Calculated properties

formula, space group, functional, theoretical band gap [eV], experiment
MgZr₃Al, "Cmcm, No. 63", r2SCAN meta-GGA, 0.0, -
K2NiF4-type Sr₂VO₄, -, OFR2, 0.0, "Sr2VO4 (I4/mmm): band gap 0.2 eV (film, optical conductivity)"